Compound; Space group; Case; expt.; Theory; Remark; Result
Li₂Al₂TiSi₃O₁₂; P2₁, #4; -; -; r²SCAN; -; B_0 53 GPa
C₆H₁₂CaO₁₄P₂; P-1, #2; -; -; r2SCAN+rVV10; -; "1s orbital population per H atom (occupied states) 0.5; centre of gravity of the occupied H 1s states with respect to the top of the valence band -6.63 eV; 2p orbital population per C atom (occupied states) 2.5; centre of gravity of the occupied C 2p states with respect to the top of the valence band -4.74 eV; 3p orbital population per P atom (occupied states) 1.1; centre of gravity of the occupied P 3p states with respect to the top of the valence band -5.45 eV"
Cm2MoN4; Fddd; -; -; r²SCAN; -; "main component V_zz of the EFG tensor at Mo -10.9 ×10²¹ V/m²; quadrupole asymmetry parameter for molybdenum 0.89; magnitude of the Mo quadrupole coupling constant 5.78 MHz; highest Mo NQR frequency 1.56 MHz; main component V_zz of the EFG tensor at N -1.84 ×10²¹ V/m²; quadrupole asymmetry parameter for nitrogen 0.94"
Li₂MgCl₂Br₂; Cmmm, #65; -; -; PBEsol; -; "a-axis length 7.324 Å; cell length b 10.77 Å; c lattice constant 3.703 Å; crystal density 3.057 g/cm3; average nearest-neighbor distance 2.570 Å"
TiGe; P6₃/mmc, #194; -; -; TPSS; -; "DOS near E_F (about ±0.2 eV) 0.280 states/eV per atom; mean magnitude of the group velocity on the Fermi surface 3.443 10⁵ m/s"
Pu₇SiCl₁₂; R-3, #148; -; -; r2SCAN+U; -; calculated width of the forbidden gap in the insulating spin sub-band 2.17 eV
Ni2In-type MnNiSi; -; at 3 GPa; MnNiSi (Pnma) at ambient pressure: net moment = 0.873 μB/atom; PBEsol; -; magnetization M 0.76 μ_B/atom
TiN(100) deposited on 1T'-MoTe₂(001); -; -; -; r2SCAN+rVV10; -; "work per unit area to separate the interface into two free surfaces 0.893 J/m^2; shortest nearest-neighbor distance across the interface 2.82 Å; contact potential difference Φ(TiN) − Φ(MoTe₂) -1.91 eV"
CuBS₂; P2₁, #4; -; -; r²SCAN; -; "shear modulus of elasticity 30.3 GPa; E-modulus 78.6 GPa; Poisson's coefficient ν 0.30; crystal density 3.64 g/cm3; B 62.0 GPa; universal anisotropy factor A_U 1.5"
MgAl₂Te₄; P-42m, #111; -; -; r2SCAN+rVV10; -; "B/G 2.03; longitudinal sound velocity 3.66 km/s; transverse sound velocity 1.99 km/s; average sound velocity 2.22 km/s; Debye temp. 208 K; lower limit of lattice thermal conductivity 0.42 W/mK"
Pr₂SbO₅F; P2₁/c, #14; -; -; r²SCAN; -; "main component V_zz of the EFG tensor at Sb 6.82 ×10²¹ V/m²; quadrupole asymmetry parameter for antimony 0.12; magnitude of the Sb quadrupole coupling constant 89.5 MHz; highest Sb NQR frequency 26.8 MHz; main component V_zz of the EFG tensor at F -3.44 ×10²¹ V/m²; quadrupole asymmetry parameter for fluorine 0.73"
a-Ga₀.₈Zr₀.₂O₀.₉₇N₀.₄₂/4H-SiC stack; -; -; -; r2SCAN with hybrid band edges; a learned potential made the glass; valence-band edge of 4H-SiC above that of Ga₀.₈Zr₀.₂O₀.₉₇N₀.₄₂ 1.364 eV
CaV₂PdO₈; P-3, #147; -; -; r²SCAN; -; "lowest Γ-point phonon frequency excluding acoustic modes (imaginary reported as negative) -52.17 cm^-1; average electronic part of the relative permittivity 5.513; orientationally averaged refractive index in the long-wavelength limit 2.348"
RhSi3As2; P1; -; -; r²SCAN; -; "B/G 1.51; longitudinal sound velocity 6.43 km/s; transverse sound velocity 3.81 km/s; average sound velocity 4.22 km/s; Debye temp. 480 K; lower limit of lattice thermal conductivity 1.1 W/mK"
CaGaO(BO₃); Ccc2, #37; -; -; r²SCAN; -; calculated band gap of the nonpolar reference structure 4.45 eV
GaAl₃AsSb₃ (11-20); P3m1, #156; 10.7 Å film; -; r²SCAN; -; surface energy γ 0.52 J/m^2
MgMo₂O₂(PO₄)₂; P1, #1; -; -; HSE06; -; "largest magnitude of the magnetisation integrated over one Mo-centred atomic sphere 1.60 μB; largest magnitude of the magnetisation integrated over one O-centred atomic sphere 0.13 μB"
TcCo₂Pt; Cmcm, #63; double counting: fixed, bands: pbesol, kelvin: 600; -; PBEsol+DMFT at 600 K with a fixed double counting; -; smaller of the magnetic-ion shares of the valence and conduction band edge states in DMFT, taken as 0 when no gap exists or a wide band sets it 0.00 %
Ca2Cu3O5; Cmmm; -; -; r²SCAN; -; m_e* 2.50 mₑ
VFe₄AlSi₂; R3m, #160; -1.6% uniaxial strain along [0001]; -; PBEsol; -; calculated E_gap 0.00 eV
In₄S₂Se₃Te; Pm, #6; -; -; PET-OMat-S (machine-learned potential); doubtful: it includes the strain energy of another functional's geometry; enthalpy of formation -0.45 eV per atom
Zr₂VB₄; Immm, #71; -; -; PET-OMAD-S (machine-learned potential); -; lowest Γ-point phonon frequency excluding acoustic modes (imaginary reported as negative) 181.2 cm^-1
NbSeS; P-3m1, #164; -; -; HSE06; -; largest magnitude of the magnetisation integrated over one Nb-centred atomic sphere 0.53 μB
monoclinic Sr₂ZnWO₆; -; holes; -; HSE06 + SOC; -; "absolute Seebeck coefficient S(T = 900 K) at doping level N = 1e+18 cm⁻³ 834 μV K⁻¹; absolute Seebeck coefficient S(T = 900 K) at doping level N = 1e+19 cm⁻³ 635 μV K⁻¹; absolute Seebeck coefficient S(T = 900 K) at doping level N = 1e+20 cm⁻³ 437 μV K⁻¹; absolute Seebeck coefficient S(T = 900 K) at doping level N = 1e+21 cm⁻³ 243 μV K⁻¹"